DFT results

With r²SCAN+rVV10, we obtain for orthorhombic BaRuO3 (Cmcm) a V/N of 13.2 Å³/atom. Measurements on BaRuO3 (R-3m) find a volume of 13.78 Å³/atom (diffraction). With HSE, we obtain for Tl2CuIn3Se6 (R3m) a theoretical band gap of 0.48 eV. With r²SCAN, we obtain for monoclinic CaFe3O5 (C2/m) (remark: the magnetic order is undecided) a magnetization M of 0.00 μ_B/atom. With vdW-DF-cx, we obtain for tetragonal NaPb2NbO5 (P4mm) a ρ of 7.12 g/cm³. Calculations on tetragonal RuOsIrBe (P4mm) with r²SCAN yield a ρ of 16.59 g/cm³, a signed distance to the hull of all other phases (positive above) of 106 meV/atom, a cohesive energy per atom of 6.53 eV per atom and a total DOS at the Fermi energy of 0.71 per eV per atom. Calculations on trigonal InAuCuSb (P3m1) with PET-OMat-S (machine-learned potential) yield a V/N of 21.2 Å³/atom. Calculations on orthorhombic Cs2PtS2 (Immm) with HSE yield a theoretical band gap of 2.35 eV. Calculations on a sheet of Hf2ZrSe6 (P-31m) (3 layers) with PBE+D3(BJ) yield a cleaving energy of 0.46 J/m2.